Task: estimate the r2SCAN result for AuSbF6 (#2).
Answer: elastic stiffness C44 5.0 GPa, elastic stiffness C55 7.2 GPa, elastic stiffness C66 9.0 GPa, elastic stiffness C14 4.0 GPa, elastic stiffness C15 -0.8 GPa and elastic stiffness C16 -0.3 GPa

Q: What does r2SCAN give for cubic InN?
A: The vibrational contribution to the free energy at 50 K is 62 meV atom⁻¹, the vibrational contribution to the free energy at 100 K is 59 meV atom⁻¹, the vibrational contribution to the free energy at 200 K is 47 meV atom⁻¹, the vibrational contribution to the free energy at 298 K is 28 meV atom⁻¹, the vibrational contribution to the free energy at 600 K is -68 meV atom⁻¹ and the vibrational contribution to the free energy at 1000 K is -252 meV atom⁻¹.

Q: What does r2SCAN give for Ni2CoSc4 (#166) (remark: metallic, and in good metals electrons carry most of the heat)?
A: The Pugh's ratio B/G is 2.05, the P-wave velocity VP is 5.48 km s⁻¹, the shear sound velocity is 2.98 km s⁻¹, the average sound velocity is 3.32 km s⁻¹, the θD is 382 K and the minimum lattice thermal conductivity is 0.95 W/mK.

Q: What does strained cells' levels (r2SCAN, without spin-orbit coupling) give for KMgSb (P4/nmm)?
A: The deformation potential constant for holes is 2.6 eV.

Task: estimate the r2SCAN+U result for SmMnTeO6 (Cc) (remark: 4f levels left out).
Answer: hull distance 0.0 meV atom⁻¹, ρ_calc 6.13 g cm⁻³, total moment (4f moments not included) 4 μB per formula unit and formation energy E_f calculated with spin–orbit coupling (SOC) -2.249 eV per atom

Task: estimate the HSE06 result for GeS2 (#122).
Answer: V/N 25 Å^3/atom
Measurements on GeS2 (I-42d) find a volume of 22.88 Å³/atom (diffraction).

Task: estimate the r2SCAN result for Zn3Sm (#62).
Answer: elastic stiffness C44 38.4 GPa, elastic stiffness C55 41.1 GPa and elastic stiffness C66 52.8 GPa

Q: What does r2SCAN give for IrNb3S6 (P6322)?
A: The unscreened Drude plasma energy is 1.61 eV, the minimum Drude plasma frequency over polarization directions is 1.45 eV, the lowest plasmon energy is 22.26 eV, the αs (opaque sample) is 59 %, the visible light transmittance of a 10 nm film is 33 % and the hyperbolic window width is 0.00 eV.

Task: estimate the r2SCAN result for Cu2Co2PtNi (P4/mmm) (+1% biaxial strain in the (001) plane, other dimensions held).
Answer: density of electronic states g(E) within roughly 0.2 eV on either side of the Fermi level 0.734 states/eV per atom, near-EF spin polarization -52.51 %, max. atomic spin moment ms 2.070 μ_B, total energy per atom referenced to zero strain 3.406 meV atom⁻¹ and direction-averaged in-plane stress σip (positive for tension) 4.269 GPa

Task: estimate the r2SCAN+rVV10 result for C22H10Br2F4 (#2).
Answer: ⟨q_Bader⟩(C) 0.10 e, ⟨q_Bader⟩(H) 0.06 e, ⟨q_Bader⟩(Br) 0.03 e and ⟨q_Bader⟩(F) -0.68 e

Task: estimate the r2SCAN result for AuAgPd2 (#74).
Answer: interband ε2 at 0.5 eV 45, interband ε2 at 0.75 eV 34, interband ε2 at 1 eV 28, interband ε2 at 1.25 eV 23, interband ε2 at 1.5 eV 20 and interband ε2 at 2 eV 15

Q: What does r2SCAN with HSE06 band edges give for a Nb(Si) center in pseudocubic Si3P4 (#215) (at the chemical potential limit most favorable to the defect)?
A: The energy of defect formation with the Fermi level at the gap centre is 2.49 eV.

Q: What does r2SCAN give for Ca2V2O9 (#15)?
A: The elastic stiffness C46 is 2.0 GPa.

Q: What does r2SCAN+rVV10 with HSE06 band edges give for orthorhombic BaTiO3 (100) on cubic BaSnO3 (100)?
A: The valence band offset (film relative to the substrate) is 0.272 eV and the conduction band offset (film relative to the substrate) is 1.20 eV.

Q: What does r2SCAN+rVV10 give for C10H8N8Pt (#15)?
A: The avg. Bader vol. (Pt) is 19.7 Å³, the avg. Bader vol. (C) is 10.2 Å³, the avg. Bader vol. (N) is 13.7 Å³ and the avg. Bader vol. (H) is 5.8 Å³.

Task: estimate the HSE06 result for ZnRh4O8 (Imm2) (remark: the magnetic order is undecided).
Answer: largest local moment 0.29 μ_B and magnetic polarization J 0.15 T